Calculated properties

With DFT-r2SCAN, we obtain for V₃MnRu₄ [R-3m] a calculated E_gap of 0.00 eV.

With r²SCAN+rVV10, we obtain for Sc(0001) on a NbB(010) substrate a work of separation (WoS) of 3.92 J m⁻², a work of adhesion (capped at twice the metal surface energy) of 3.00 J m⁻², a Young–Dupré contact angle of 0 ° and an interfacial distance of 2.05 Å.

With r²SCAN+rVV10, we obtain for K₃BeZr₆Cl₁₅ [C2/c] a cell volume per atom of 25.8 A^3/atom. When it is measured, the volume is 26.22 Å³/atom (diffraction).

Calculations on the (100) facet of Zn₂GaPN₄ [I-4] (8.9 Å slab) with DFT-r2SCAN yield a surface energy σ of 2.94 J m⁻².

Calculations on ordered In₀.₂₅Ga₀.₆₂₅Al₀.₁₂₅ [P-1] with DFT-r2SCAN yield a bulk elastic modulus of 52 GPa.

With DFT-HSE06, we obtain for K₃BrF₂ [Immm] a calculated E_gap of 6.03 eV.

With DFT-r2SCAN, we obtain for Ca₂Pd₂Sn [Immm] an absolute value of the nuclear quadrupole coupling constant of palladium of 154 MHz, a position of the highest-frequency peak in the palladium NQR spectrum of 43.6 MHz, a principal EFG component Vzz at the Sn site of 2.40 ×10²¹ V/m² and an electric field gradient asymmetry η at the tin nucleus of 0.73.

Calculations on Ba5In4Te4S7 [Imm2] with optB88-vdW yield an E_form of -1.41 eV per atom.

With r²SCAN + spin-orbit coupling, we obtain for SnNb3S6 [P6322] (remark: The undoped crystal's own electrons and holes change the coefficient by 10 μV/K or more up to 10²¹ per cm³ at 300 K, up to 10²¹ at 600 K and up to 10²¹ at 900 K, and the second set's often at heavier doping and lower temperature too. Those values hang on the overlap, and on giving electrons and holes the same relaxation time. r2SCAN can close a real gap. HSE06 gives these bands no gap) a Seebeck coefficient at zero doping and T = 300 K of 14 uV/K, a Seebeck coefficient at zero doping and T = 600 K of 28 uV/K and a Seebeck coefficient at zero doping and T = 900 K of 39 uV/K.

With r²SCAN+U, we obtain for ZnNpO₄ [Cmmm] a mean net atomic charge of Zn from Bader analysis of 1.44 e, a mean net atomic charge of Np from Bader analysis of 2.86 e and a mean net atomic charge of O from Bader analysis of -1.08 e.

With DFT-r2SCAN, we obtain for Cs2PbGeCl6 [Fm-3m] a non-SOC r2SCAN band gap of 1.59 eV.

With BLYP, we obtain for MgSnTe₂ [R-3m] (1 GPa) a D(E) averaged from about 0.2 eV below to about 0.2 eV above EF of 0.023 states/eV per atom.

With DFT-r2SCAN, we obtain for ordered Cu₃Sn₀.₅Si₀.₅ [Pmm2] a bulk elastic modulus of 139 GPa.

Calculations on SrCaIrGa [R3m] with r²SCAN+rVV10 yield a DOS at the Fermi level (SOC included) of 0.61 per eV per atom.

Calculations on AgFeF₄ [Pmna] with DFT-HSE06 yield a high-frequency relative permittivity of 2.76, a real part of the refractive index of 1.66, an optical anisotropy Δn of 0.073, a reflectivity below the band gap of 0.062 and an αe of 7.16 Å³ per formula unit.

Calculations on Ni₂P [Pnma] with DFT-r2SCAN yield a real part ε1 of the complex permittivity for 633 nm light of -0.57 and an imaginary dielectric function ε2(633 nm) of 17.

Calculations on Au2AgNiIn2 [C2] (+2% biaxial strain in the (010) plane) with DFT-PBEsol yield a lowest ω_opt(Γ) (< 0 if imaginary) of 33.64 cm^-1.

Calculations on CuI [P3m1] with DFT-r2SCAN yield a non-SOC r2SCAN band gap of 2.15 eV. Experimentally, CuI (sphalerite, F-43m) has a band gap of 2.95 eV (298 K, direct).

With r²SCAN+rVV10, we obtain for Hf₀.₄₇Zr₀.₄Al₀.₁₃O₁.₂₂₂N₀.₄₇₅ glass (remark: a learned potential made the glass) a gravimetric density of 7.313 g/cm^3, a Young modulus of 149.995 GPa, a mean number of nearest neighbours around a cation of 5.864, an average bond distance of 2.105 Å and an energy of formation of -3.035 eV per atom.

Calculations on Ti3Nb3Au [P-1] with DFT-r2SCAN yield a plasma energy ħω_p of 2.43 eV, a r.m.s. Fermi speed of 1.96 ×10⁵ m/s, a ρλ of 17.9 ×10⁻¹⁶ Ω m², a lowest Drude plasma frequency of 2.14 eV, a highest plasma frequency ωp in any direction of 2.75 eV and a ρλ product along the best axis of 14.5 ×10⁻¹⁶ Ω m².

Calculations on BN [F-43m] (biaxially strained by -0.5% in the (111) plane) with DFT-r2SCAN yield a calculated E_gap of 4.98 eV. Experiment gives unstrained BN (zincblende, F-43m) a band gap of 6.4 eV (300 K, indirect).

With PET-OMAD-S (machine-learned potential), we obtain for Zr₃Zn₄Si₂ [P-62m] (remark: without LO-TO splitting) a highest phonon wavenumber at q = 0 (without LO–TO splitting) of 351 cm^-1.

With DFT-HSE06, we obtain for Cs2HgSn3Se8 [P212121] an E_form of -0.70 eV per atom.

Calculations on substitutional Cl on the S site (Cl_S) in NdSF [P4/nmm] (under the most favorable growth conditions for the defect) with r²SCAN with HSE06 band edges (remark: further charges may be stable; Its formation energy is below zero at every Fermi level, so either the crystal takes up this defect in bulk, or a competing phase that would limit it isn't listed) yield a midgap formation energy of -1.43 eV.